We ran DFT-r2SCAN on rock salt potassium fluoride and found that its E_f is -2.9 eV per atom. When KF (Fm-3m) is measured, the formation enthalpy is -567 kJ/mol (298.15 K, National Bureau of Standards evaluated thermochemical data).

When KAgOsBr6 in P312 is calculated with r²SCAN+rVV10, the magnetic moment is 0.0 Bohr magnetons per atom.

We ran r²SCAN+rVV10 on triclinic F9KTe2 in P-1 and found that its C45 is 2.5 GPa, its C46 is 3.1 GPa and its C56 is 3.2 GPa.

We ran r²SCAN+U on cubic Ba2CrO6U in Fm-3m and found that its effective mass of electrons is 1.90 m_0.

We ran r²SCAN+rVV10 on P63/mcm Ti5Si3(10-10) on F-43m BN(110) and found that its minimum atom–atom distance between film and substrate is 2.05 Å and its dipole potential step across the interface is -0.99 eV.

When Co substituting for Cu in Cu2NiAsS4 in I-42m (1 in 8) is calculated with DFT-HSE06 (remark: doubtful: it includes the strain energy of another functional's geometry), the substitution energy is 1.0 eV.

When orthorhombic N3Sr3Ta in Cmcm is calculated with DFT-r2SCAN, the effective mass of electrons is 0.78 m_0.

We ran DFT-r2SCAN on ZrTiCo2 in Fm-3m and found that its per-atom electron population of the occupied Zr(4d) states is 3.3, its occupied Zr 4d band center relative to the Fermi level is -2.59 eV, its per-atom electron population of the occupied Ti(3d) states is 2.8, its occupied Ti 3d band center relative to the Fermi level is -2.13 eV, its per-atom electron population of the occupied Co(3d) states is 7.8 and its occupied Co 3d band center relative to the Fermi level is -2.54 eV.

When tetragonal Al2MgN4Si in I-42m is calculated with DFT-r2SCAN, the max. principal κL (300 K, BTE, r2SCAN) is 125.68 W/mK.

When hexagonal ordered InTe0.5Se0.5 in P-6m2 is calculated with ensemble Monte Carlo (on r²SCAN's valleys corrected by HSE06), the drift velocity of electrons in an electric field of 20 kV/cm is 0.959 10⁷ cm/s.

When a neutral C vacancy in V2GaC in P63/mmc (C-rich) is calculated with DFT-r2SCAN, the formation enthalpy is 2.5 eV.

When monoclinic AgBi3Te5 in C2/m is calculated with r²SCAN + SOC, the r²SCAN bandgap including SOC is 0.00 eV.

We ran DFT-r2SCAN on the (10-10) surface of hexagonal NiRe3 in P63/mmc (no spin) and found that its surface energy σ is 3.0 J/m2.

We ran r²SCAN+rVV10 on rhombohedral S4Sn3 in R-3m and found that its reflectivity at 450 nm is 41 %, its reflectivity at 550 nm is 32 %, its reflectivity at 633 nm is 23 % and its reflectivity at 650 nm is 21 %.

When the (110) surface of cubic AlC4Ti3 in Pm-3m (outermost layer half a plane of Ti2C2, subsurface TiAlC2) is calculated with DFT-r2SCAN, the work function φ is 4.5 eV.

We ran DFT-r2SCAN on rhombohedral Co7Ni2Y3 in R-3m and found that its principal EFG component Vzz at the Ni site is 0.02 ×10²¹ V/m².

We ran r²SCAN + SOC on n-type conduction in monoclinic CaGe2O7Zr in C2 and found that its absolute Seebeck coefficient S(T = 900 K) at doping level N = 1e+18 cm⁻³ is -562 uV/K, its absolute Seebeck coefficient S(T = 900 K) at doping level N = 1e+19 cm⁻³ is -366 uV/K, its absolute Seebeck coefficient S(T = 900 K) at doping level N = 1e+20 cm⁻³ is -184 uV/K and its absolute Seebeck coefficient S(T = 900 K) at doping level N = 1e+21 cm⁻³ is -80 uV/K.

We ran PBE+D3 on hexagonal Pd2Ge in P-62m and found that its E_f is -0.6 eV per atom.

We ran DFT-r2SCAN on cubic dititanium carbide (Ti2C) in Fd-3m and found that its spectral position of the reflectivity minimum is 430 nm and its R_min at the reflectivity dip is 31 %.

We ran r²SCAN+rVV10, with HSE06's ε∞ on CoTa2O6 in P42/mnm and found that its static dielectric constant κ is 30. In experiments on it, the static permittivity is 29 (ceramic, at microwave frequency).

When monoclinic CsFeSe3Ti in P21/m is calculated with r²SCAN+rVV10, the mean atomic volume is 26 A^3/atom.

We ran DFT-r2SCAN on Cu and La on each other's sites in LaCuOS in P4/nmm (charge: 0) and found that its swap energy ΔE_swap for two nearby atoms is 6.51 eV.

We ran DFT-r2SCAN on orthorhombic Be2MgTe3 in Cmc21 (temperature: 300) and found that its max. principal κL (300 K, BTE, r2SCAN) is 18.84 W/mK, its average lattice thermal conductivity κL at room temperature without isotope scattering (Boltzmann transport equation, r2SCAN) is 20.84 W/mK, its 4ph scattering rate Γ_4ph normalised by the total rate for heat-carrying modes at room temperature (BTE with r2SCAN force constants) is 11.1 %, its κ-weighted median phonon MFP (r2SCAN, BTE, 300 K) is 125.1 nm, its a-axis lattice thermal conductivity at room temperature (r2SCAN, phonon BTE) is 15.71 W/mK and its κL along b at room temperature (r2SCAN, phonon BTE) is 17.44 W/mK.

We ran N12 on Ti5Ge3C in P63/mcm and found that its mean atomic volume is 14 A^3/atom.